{"formula": "BaMgHgAs2", "sg": "No. 119", "xc": "HSE06 hybrid DFT", "calculated smallest direct band-gap energy E_g,dir [eV]": 0.51}
{"formula": "norsethite BaMg(CO3)2", "sg": "No. 166", "xc": "r2SCAN meta-GGA", "calculated smallest direct band-gap energy E_g,dir [eV]": 4.84}
{"formula": "Na2TaAsO6", "sg": "No. 225", "xc": "HSE06 hybrid DFT", "calculated smallest direct band-gap energy E_g,dir [eV]": 4.60, "bandgap calculated with spin–orbit coupling (SOC) [eV]": 4.56}
{"formula": "CuGaSi2As4", "sg": "I-4", "xc": "HSE06 hybrid DFT", "calculated smallest direct band-gap energy E_g,dir [eV]": 1.29, "mass per unit volume [g/cm^3]": 4.80}
{"formula": "HgZnGeS4", "sg": "No. 82", "xc": "HSE06 hybrid DFT", "calculated smallest direct band-gap energy E_g,dir [eV]": 2.49}
{"formula": "LiTbW2O8", "sg": "P1", "xc": "r2SCAN meta-GGA", "remark": "4f levels left out", "calculated smallest direct band-gap energy E_g,dir [eV]": 4.13}
{"formula": "Mg2Zn3SeS4", "sg": "No. 119", "xc": "HSE06 hybrid DFT", "calculated smallest direct band-gap energy E_g,dir [eV]": 3.53}
{"formula": "LaYO3", "sg": "No. 161", "xc": "HSE06 hybrid DFT", "calculated smallest direct band-gap energy E_g,dir [eV]": 5.95}
{"formula": "Mn3Pd2F10", "sg": "No. 14", "xc": "r2SCAN+U", "calculated smallest direct band-gap energy E_g,dir [eV]": 1.67}
{"formula": "YBiCu2S4", "sg": "No. 156", "xc": "HSE06 hybrid DFT", "calculated smallest direct band-gap energy E_g,dir [eV]": 1.37}
{"formula": "RbVWBr6", "sg": "No. 11", "xc": "r2SCAN+U+rVV10", "calculated smallest direct band-gap energy E_g,dir [eV]": 3.04}
{"formula": "CsMgBr3", "sg": "No. 194", "xc": "DFT-LDA", "calculated smallest direct band-gap energy E_g,dir [eV]": 4.09}
{"formula": "MnSiN2", "sg": "Pna21", "xc": "r2SCAN meta-GGA", "calculated smallest direct band-gap energy E_g,dir [eV]": 2.72}
{"formula": "RbAgTe", "sg": "No. 129", "xc": "HSE06 hybrid DFT", "calculated smallest direct band-gap energy E_g,dir [eV]": 1.66}
{"formula": "Ag2HgS2", "sg": "No. 15", "xc": "r2SCAN+rVV10", "calculated smallest direct band-gap energy E_g,dir [eV]": 1.73}
{"formula": "β-HfNBr", "xc": "HSEsol", "calculated smallest direct band-gap energy E_g,dir [eV]": 3.42, "mass per unit volume [g/cm^3]": 8.02}
{"formula": "Ga2NbSbO8", "sg": "No. 3", "xc": "HSE06 hybrid DFT", "calculated smallest direct band-gap energy E_g,dir [eV]": 4.72}
{"formula": "elpasolite-type Cs2AgInF6", "xc": "PBE0", "calculated smallest direct band-gap energy E_g,dir [eV]": 5.05, "mass per unit volume [g/cm^3]": 5.23, "E_hull (compound itself excluded from the hull) [meV per atom]": -29}
{"formula": "Na3TaSe4", "sg": "No. 217", "xc": "HSEsol", "calculated smallest direct band-gap energy E_g,dir [eV]": 2.37, "mass per unit volume [g/cm^3]": 4.66}
{"formula": "KLiMnTe2", "sg": "No. 119", "xc": "HSE06 hybrid DFT", "calculated smallest direct band-gap energy E_g,dir [eV]": 3.06}
{"formula": "B2Te2O7", "sg": "C2", "xc": "HSE06 hybrid DFT", "calculated smallest direct band-gap energy E_g,dir [eV]": 5.25}
{"formula": "BiSeI", "sg": "Pnma", "xc": "HSE06+D3", "calculated smallest direct band-gap energy E_g,dir [eV]": 2.17, "bandgap calculated with spin–orbit coupling (SOC) [eV]": 1.39, "mass per unit volume [g/cm^3]": 7.53, "E_hull (compound itself excluded from the hull) [meV per atom]": -32, "lab value": "optical gap 1.28 eV (optical absorption), density 7.16 g/cm³ (298 K, X-ray); BiSeI (Pnma): smallest direct gap 1.39 eV (film, room-temperature photoluminescence peak)"}
{"formula": "CsTaCl6", "sg": "No. 216", "xc": "HSE06 hybrid DFT", "calculated smallest direct band-gap energy E_g,dir [eV]": 3.98}
{"formula": "CsLi5S3", "sg": "No. 129", "xc": "DFT (PBE)", "calculated smallest direct band-gap energy E_g,dir [eV]": 1.98}
{"formula": "CaBeSiO4", "sg": "No. 14", "xc": "r2SCAN meta-GGA", "calculated smallest direct band-gap energy E_g,dir [eV]": 5.64}
{"formula": "Tl2HgSnS4", "sg": "No. 121", "xc": "HSE06 hybrid DFT", "calculated smallest direct band-gap energy E_g,dir [eV]": 1.60}
{"formula": "La4AsO4I", "sg": "No. 123", "xc": "HSE06 hybrid DFT", "calculated smallest direct band-gap energy E_g,dir [eV]": 0.70}
{"formula": "CsPbF3", "sg": "No. 161", "xc": "HSE06 hybrid DFT", "calculated smallest direct band-gap energy E_g,dir [eV]": 4.81}
{"formula": "AlSbOF6", "sg": "No. 12", "xc": "HSE06 hybrid DFT", "calculated smallest direct band-gap energy E_g,dir [eV]": 5.12}
{"formula": "wolframite-type ScTaO4", "xc": "HSE06 hybrid DFT", "calculated smallest direct band-gap energy E_g,dir [eV]": 5.81}
{"formula": "CsCoScSe3", "sg": "No. 63", "xc": "HSE06 hybrid DFT", "calculated smallest direct band-gap energy E_g,dir [eV]": 2.11}
{"formula": "Au3NbTe4", "sg": "P-43m", "xc": "HSE06 hybrid DFT", "calculated smallest direct band-gap energy E_g,dir [eV]": 1.79}